DFT results

Formula & Space group & System & Theory & Remark & Result & observed \\
\hline
Pr2(HPO3)3·H2O & P21/c & - & DFT (r2SCAN) & - & minimum hydrogen–oxygen bond distance d_min 0.98 Å; minimum hydrogen–phosphorus bond distance d_min 1.40 Å; minimum phosphorus–oxygen bond distance d_min 1.50 Å; minimum praseodymium–oxygen bond distance d_min 2.35 Å & - \\
Cu3VS4(110)/cubic CdSe(110) heterostructure & - & - & r2SCAN+rVV10 with HSE06 band edges & - & valence band offset ΔE_v (positive if lower in the substrate) 0.37 eV; conduction band offset ΔE_c (positive if lower in the substrate) 0.98 eV & - \\
Pm-3m FeNi3(111) on R-3m Ge4As2Te7(0001) & - & - & r2SCAN+rVV10 & - & minimum interfacial distance 2.57 Å; interface dipole potential 0.87 eV & - \\
C12H12Br2MnN4O2 & C2/c & - & r2SCAN+rVV10 & - & energy above the hull (EAH) 320 meV/atom; cohesive energy of the solid 4.76 eV/atom; ρ_calc 2.11 g/cm^3 & - \\
Y6N5 & C2/m & - & DFT (r2SCAN) & - & volume-specific absorption cross-section σ_abs/V of a small sphere in H₂O (400–700 nm) 12 μm²/μm³; volume-specific absorption cross-section σ_abs/V of a small sphere in H₂O (700–1350 nm) 15 μm²/μm³ & - \\
GaNiHf4 & P4/mcc & - & DFT (r2SCAN) & - & first-neighbor distance r(Ga–Ga) 2.62 Å; first-neighbor distance r(Ni–Ni) 2.62 Å; minimum hafnium–nickel bond distance d_min 2.72 Å & - \\
OsTi2 & P-3m1 & - & hybrid DFT (HSE06) & - & stiffness matrix element C13 161.3 GPa; stiffness matrix element C33 317.1 GPa; stiffness matrix element C44 106.1 GPa; maximum atom-resolved spin moment 1.360 Bohr magnetons; Poisson's ratio (Voigt–Reuss–Hill average) 0.304; v_L (polycrystal) 5.752 km s⁻¹ & - \\
CsNa2TlI4 & P2/m & - & r2SCAN shifted to the HSE06 gap + spin-orbit coupling & - & refractive index n at 5° from [100] (λ = 589 nm) 2.03; refractive index along the b axis at 589 nm 2.04; refractive index at 589 nm approximately along c* 2.12 & - \\
ZnPtC4N4 & P4_2/mcm & Ge_C, 1 in 16 & hybrid DFT (HSE06) & - & calculated largest eigenvalue gap in the neighborhood of the Fermi level 4.083 eV; calculated electronic gap between occupied and empty levels 4.083 eV & - \\
BaCaVO9P2 & P2_1/c & - & r2SCAN+U & - & B/G 2.18; longitudinal sound velocity 5.94 km s⁻¹; transverse elastic wave velocity v_t 3.17 km s⁻¹; average sound speed v_avg 3.54 km s⁻¹; Debye temperature 447 K; minimal lattice thermal conductivity (k_min) 1.2 W/(m K) & - \\
La3ZnIn & Cmcm & - & DFT (r2SCAN) & - & La 5d partial density of states at the Fermi level per eV per La atom 0.85; La 4f partial density of states at the Fermi level per eV per La atom 0.11; Zn 3d partial density of states at the Fermi level per eV per Zn atom 0.009; In 5s partial density of states at the Fermi level per eV per In atom 0.035; In 5p partial density of states at the Fermi level per eV per In atom 0.42 & - \\
Cu2TiP2 & P6_3/mmc & - & DFT (r2SCAN) & - & magnetization M 0.00 μ_B/atom & - \\
Pt2LaBa3O9 & C2/c & - & DFT (r2SCAN) & - & ρ_calc 7.62 g/cm^3 & - \\
SrCaSb2As2 & Pm & - & MACE-MPA-0 (machine-learned potential) & without LO-TO splitting & ω_max(Γ) 163 cm⁻¹ & - \\
ThCdI6 & P-31m & - & r2SCAN+rVV10 & - & average QTAIM charge of Cd 0.85 e; average QTAIM charge of Th 2.22 e; average QTAIM charge of I -0.51 e & - \\
BaLaCuO5B & P4bm & - & DFT (r2SCAN) & - & zz component of the Ba electric-field-gradient tensor in its principal axis system 7.54 ×10²¹ V/m²; EFG asymmetry parameter η at the Ba site 0.00; absolute value of the nuclear quadrupole coupling constant of barium 43.0 MHz; maximum barium nuclear quadrupole resonance (NQR) frequency 21.5 MHz; zz component of the La electric-field-gradient tensor in its principal axis system -0.42 ×10²¹ V/m²; EFG asymmetry parameter η at the La site 0.00 & - \\
C26H20Mn2N4O12P2 & P-1 & - & r2SCAN+rVV10 & - & calculated band-gap energy 1.27 eV & - \\
GdTlP4O12 & C2/c & - & DFT (r2SCAN) & - & modulus of the Gd atomic spin moment with SO coupling 6.87 Bohr magnetons; total spin moment (SOC included) 6.97 μB per formula unit & - \\
a-InAlSnZnOx (In:Al:Sn:Zn = 43:28:21:8) & - & - & r2SCAN with HSE06's shift & a learned potential made the glass & refractive index at 633 nm 1.976 & - \\
Li6Zn3B4O12 & P-1 & - & DFT (r2SCAN) & - & stiffness matrix element C24 -24.3 GPa; stiffness matrix element C25 -1.8 GPa; stiffness matrix element C26 2.0 GPa; stiffness matrix element C34 -38.7 GPa; stiffness matrix element C35 2.0 GPa; stiffness matrix element C36 0.2 GPa & - \\
amorphous Zn29Sn28Zr22Al21 oxide & - & - & r2SCAN+rVV10 & a learned potential made the glass & harmonic lattice specific heat C_V at 100 K 0.188 kJ/(kg K); harmonic lattice specific heat C_V at 150 K 0.286 kJ/(kg K); harmonic lattice specific heat C_V at 200 K 0.364 kJ/(kg K); harmonic lattice specific heat C_V at 250 K 0.423 kJ/(kg K); harmonic lattice specific heat C_V at 300 K 0.467 kJ/(kg K); harmonic lattice specific heat C_V at 400 K 0.524 kJ/(kg K) & - \\
Sc4Ba3O9(01-12) slab & R-3 & O termination above Ba, from the bulk band edges & DFT (r2SCAN) & - & surface electron affinity χ 0.39 eV & - \\
RuMg2LiH7 & P6_3/mmc & - & DFT (r2SCAN) & - & volume per atom 9.1 A^3/atom & volume = 9.28 Å³/atom (diffraction) \\
Bi2TeO5(100)/ZnSe(110) heterostructure & - & - & r2SCAN+rVV10 with HSE06 band edges & - & valence band offset ΔE_v (positive if lower in the substrate) -0.97 eV; conduction band offset ΔE_c (positive if lower in the substrate) -0.22 eV & - \\